DFT results

In experiments on HgI (I4/mmm) at ambient pressure, the volume is 35.39 Å³/atom (diffraction). Calculations on HgI (I4/mmm) (at 2 GPa) with BEEF-vdW yield a cell volume per atom of 36 A^3/atom.